DFT results

When FeWO4 [P-1] (element: O) is calculated with harmonic phonons in HSE06 (with PBEsol+U's Born charges), the ω_upper/ω_lower of the lowest phonon gap (HSE06, 1 if none) is 1.02, the vibrational zero-point energy (ZPE) with the HSE06 hybrid functional is 70.8 meV atom⁻¹, the S_vib (298 K, HSE06) is 114.6 J/(mol K), the harmonic vibrational specific heat C_v at T = 298 K calculated with HSE06 is 111.0 J/(mol K), the HSE06 oxygen phonon band center is 475 cm^-1 and the O mean force constant ⟨F⟩ from HSE06 is 260 N/m. Experiment gives FeWO4 (P2/c) a heat capacity of 115 J/(mol K) (298.15 K, evaluated compilation). Experiment gives FeWO4 (ferberite, P2/c) a standard entropy of 131.8 J/(mol K) (298.15 K). When CdS [P42/mnm] is calculated with r²SCAN+rVV10, the entropy of lattice vibrations at 50 K is 14.2 J/(mol K), the entropy of lattice vibrations at 100 K is 30.8 J/(mol K), the entropy of lattice vibrations at 200 K is 56.6 J/(mol K), the entropy of lattice vibrations at 298 K is 74.4 J/(mol K), the entropy of lattice vibrations at 600 K is 108.0 J/(mol K) and the entropy of lattice vibrations at 1000 K is 133.0 J/(mol K). When CdS (wurtzite, P63mc) is measured, the standard entropy is 71 J/(mol K) (298 K). When Mg2Pd3Ag [P4/mmm] is calculated with DFT (r2SCAN), the E above hull is 16 meV atom⁻¹, the cohesive energy is 3.63 eV atom⁻¹, the electronic DOS g(E_F) is 0.24 per eV per atom, the band-structure Sommerfeld coefficient γ_band is 3.36 mJ/(mol K²) and the density is 8.37 g/cc. When a (11-20) slab of TiTaCN [R3m] (thickness t = 6.1 Å) is calculated with PBEsol+DMFT, the Sommerfeld coefficient γ is 4.784 mJ/(mol K²). When Mg3IrPt2 [Cmmm] is calculated with DFT (r2SCAN), the E above hull is 18 meV atom⁻¹, the cohesive energy is 4.66 eV atom⁻¹, the electronic DOS g(E_F) is 0.20 per eV per atom, the band-structure Sommerfeld coefficient γ_band is 2.88 mJ/(mol K²), the density is 12.01 g/cc and the DFT+SOC formation energy is -0.687 eV atom⁻¹. We ran r²SCAN+rVV10 on Sr5Ag2N [Fmmm] and found that its E above hull is 74 meV atom⁻¹, its cohesive energy is 2.94 eV atom⁻¹, its electronic DOS g(E_F) is 0.68 per eV per atom, its band-structure Sommerfeld coefficient γ_band is 12.88 mJ/(mol K²) and its density is 4.08 g/cc. When Mo2RhPt [Pmmm] is calculated with DFT (PBEsol), the lowest optical phonon frequency at Γ (imaginary shown as negative) is 117.0 cm^-1, the orientation-averaged linear thermal expansion coefficient α_L(300 K) is 7.260 ppm/°C, the average Grüneisen parameter at 300 K is 2.388, the isobaric heat capacity at 300 K is 97.92 J/(mol K) and the third-law entropy at 298.15 K is 131.52 J/(mol K). When Hg2SeS [P3m1] is calculated with r²SCAN+rVV10, the E above hull is 43 meV atom⁻¹, the cohesive energy is 2.02 eV atom⁻¹, the electronic DOS g(E_F) is 0.008 per eV per atom, the band-structure Sommerfeld coefficient γ_band is 0.072 mJ/(mol K²), the density is 7.79 g/cc and the DFT+SOC formation energy is -0.216 eV atom⁻¹. We ran r²SCAN+U on BaEu2CoO5 [Immm] and found that its E above hull is 0.0 meV atom⁻¹, its electronic DOS g(E_F) is 0.44 per eV per atom, its band-structure Sommerfeld coefficient γ_band is 9.45 mJ/(mol K²) and its density is 7.46 g/cc. We ran r²SCAN+rVV10 on BaC2O4·2H2O [P21/c] and found that its entropy of lattice vibrations at 50 K is 20 J/(mol K), its entropy of lattice vibrations at 100 K is 64 J/(mol K), its entropy of lattice vibrations at 200 K is 142 J/(mol K), its entropy of lattice vibrations at 298 K is 204 J/(mol K), its entropy of lattice vibrations at 600 K is 347 J/(mol K) and its entropy of lattice vibrations at 1000 K is 477 J/(mol K). When RhSbP [P21/c] is calculated with DFT (r2SCAN), the entropy of lattice vibrations at 50 K is 4.8 J/(mol K), the entropy of lattice vibrations at 100 K is 21.6 J/(mol K), the entropy of lattice vibrations at 200 K is 55.2 J/(mol K), the entropy of lattice vibrations at 298 K is 80.7 J/(mol K), the entropy of lattice vibrations at 600 K is 129.9 J/(mol K) and the entropy of lattice vibrations at 1000 K is 167.4 J/(mol K). We ran DFT (r2SCAN) on Y2Ni2Cu3 [C2/m] and found that its E above hull is 63 meV atom⁻¹, its cohesive energy is 4.40 eV atom⁻¹, its electronic DOS g(E_F) is 0.52 per eV per atom, its band-structure Sommerfeld coefficient γ_band is 8.54 mJ/(mol K²) and its density is 7.17 g/cc. We ran r²SCAN, harmonic, at constant volume on K2Au7Cd12 [P-6] and found that its lattice specific heat at 298 K in the harmonic approximation (r2SCAN) is 514 J/(mol K). When Hf3N4 [C2/m] is calculated with DFT (r2SCAN), the lowest optical phonon frequency at Γ (imaginary shown as negative) is 87.24 cm^-1, the orientation-averaged linear thermal expansion coefficient α_L(300 K) is 5.942 ppm/°C, the average Grüneisen parameter at 300 K is 1.596, the isobaric heat capacity at 300 K is 132.23 J/(mol K) and the third-law entropy at 298.15 K is 141.75 J/(mol K). We ran DFT (r2SCAN) on RbLaSi(CN2)4 [I-4] and found that its entropy of lattice vibrations at 50 K is 52 J/(mol K), its entropy of lattice vibrations at 100 K is 125 J/(mol K), its entropy of lattice vibrations at 200 K is 238 J/(mol K), its entropy of lattice vibrations at 298 K is 326 J/(mol K), its entropy of lattice vibrations at 600 K is 518 J/(mol K) and its entropy of lattice vibrations at 1000 K is 682 J/(mol K). When CaIn2 [P63/mmc] is calculated with DFT (r2SCAN), the E above hull is 0.0 meV atom⁻¹, the cohesive energy is 2.89 eV atom⁻¹, the electronic DOS g(E_F) is 0.12 per eV per atom, the band-structure Sommerfeld coefficient γ_band is 0.87 mJ/(mol K²) and the density is 5.52 g/cc.